First-principles data

Zr3CuZn2 in P4/mmm, on the lattice of Ti3CuZn2
functional: r2SCAN
remark: without LO-TO splitting
highest Γ-point phonon frequency: 264 cm-1

monoclinic ordered MgS0.6Se0.4 in Cm, biaxially strained by -1.2% in the (001) plane
functional: PBEsol
remark: without LO-TO splitting
highest Γ-point phonon frequency: 366 cm-1

NiAgCu3 in Imm2, +3% biaxial strain in the (001) plane, other dimensions held
functional: PBEsol
remark: without LO-TO splitting
highest Γ-point phonon frequency: 222 cm-1

orthorhombic calcium metavanadate in C222
functional: r2SCAN
remark: has imaginary modes; without LO-TO splitting
highest Γ-point phonon frequency: 983 cm-1
observed: CaV2O6 (C2/m): highest zone-centre phonon 958 cm⁻¹ (powder, Raman spectroscopy)

monoclinic Lu6Ge4O17 in P2/c
functional: r2SCAN
remark: without LO-TO splitting
highest Γ-point phonon frequency: 889 cm-1

TaIrNi2 in P4/mmm
functional: HSE06
remark: without LO-TO splitting
highest Γ-point phonon frequency: 245 cm-1

cubic LaCaAuAg in F-43m
functional: PET-OMat-S (machine-learned potential)
remark: without LO-TO splitting
highest Γ-point phonon frequency: 164 cm-1

orthorhombic TiNb6In in Amm2
functional: MACE-MPA-0 (machine-learned potential)
remark: without LO-TO splitting
highest Γ-point phonon frequency: 230 cm-1

tetragonal SrCaLa2Pt in P4/mmm
functional: HSE06
remark: without LO-TO splitting
highest Γ-point phonon frequency: 193 cm-1

SrCa2WN4 in Pmn21
functional: r2SCAN
remark: without LO-TO splitting
highest Γ-point phonon frequency: 893 cm-1

triclinic C8H12O4 in P-1, at 2 GPa
functional: r2SCAN+D3(BJ)
remark: without LO-TO splitting
highest Γ-point phonon frequency: 3622 cm-1

monoclinic neodymium orthoniobate in C2/c
functional: r2SCAN
remark: without LO-TO splitting
highest Γ-point phonon frequency: 810 cm-1